compound  space group  case  experimental value  functional  result
MoSi2-type Zr$_{2}$Pd  -  -  -  r²SCAN  bare plasma frequency ω$_{pl}$ 4.63 eV; root-mean-square Fermi velocity 5.23 ×10⁵ m/s; resistivity–mean free path product (ρλ) 12.6 ×10⁻¹⁶ Ω m²; lowest plasma frequency ω$_{p}$ 4.39 eV; largest intraband plasma frequency 4.75 eV; ρ$_{0λ}$ along the best axis 12.1 ×10⁻¹⁶ Ω m²
La$_{3}$Au$_{3}$Bi$_{4}$ intermetallic  #220  (111) face  -  r²SCAN  specific surface energy 0.87 J/m2
thallium silver zirconium chloride (TlAgZrCl$_{6}$)  #163  -  -  r2SCAN+rVV10  mean atomic volume 29.2 Å³ per atom
Ga3NPSb  P1  -  -  GGA-PBEsol  a 3.743 Å; length of lattice vector b 5.335 Å; c 6.549 Å; ρ$_{calc}$ 5.492 g/cm³; mean NN distance 2.151 Å; average distance between Sb and its 4 nearest neighbours 2.603 Å
Ni3AuSn2Sb  Cm  +3% biaxial strain in the (001) plane  -  AM05  mean density of states in a window of roughly ±0.2 eV centred on E$_{F}$ 0.485 states/eV per atom
thallium europium chloride (TlEuCl$_{3}$)  #63  -  -  r2SCAN+rVV10  electron effective mass 0.51 mₑ
P6$_{3}$/mmc Ti$_{2}$AlN(0001)/P6$_{3}$/mmc MnAs(10$\bar{1}$0) interface  -  -  -  r2SCAN+rVV10  ideal work of separation 3.39 J/m2; closest atomic contact across the interface 2.44 Å; ΔΦ (Ti$_{2}$AlN relative to MnAs) 0.08 eV
Zn$_{5}$Se$_{2}$Te$_{3}$  #119  -  -  HSE  Θ$_{D}$ (elastic) 243.0 K
Na$_{5}$MoO$_{4}$N  #63  -  -  r²SCAN  distance to the convex hull 0.0 meV/atom; E$_{coh}$ 4.12 eV/atom; ρ$_{calc}$ 3.20 g/cm³
CsGdCdSe3  Cmcm  -  a = 4.278, b = 15.832, c = 11.155 Å (153 K, diffraction, on the paper's own axes)  LAK  a 4.376 Å; length of lattice vector b 16.139 Å; c 11.406 Å
barium calcium lead oxide (Ba$_{3}$CaPb$_{2}$O$_{6}$)  #164  -  -  r2SCAN shifted to the HSE06 gap  photon energy hν at the 1 per micron onset of direct absorption 3.67 eV; calculated absorption threshold measured from the band-gap energy 0.47 eV; photon energy hν at the 10 per micron onset of direct absorption 3.78 eV; direct optical absorption coefficient α at λ = 589 nm 0.00 per μm; η$_{max}$ of an ideal 0.5 μm thick solar cell (direct transitions only) 0.6 %
Ba$_{2}$Sr$_{3}$Ag$_{2}$ intermetallic  #12  -  -  r²SCAN  mean atomic volume 44.3 Å³ per atom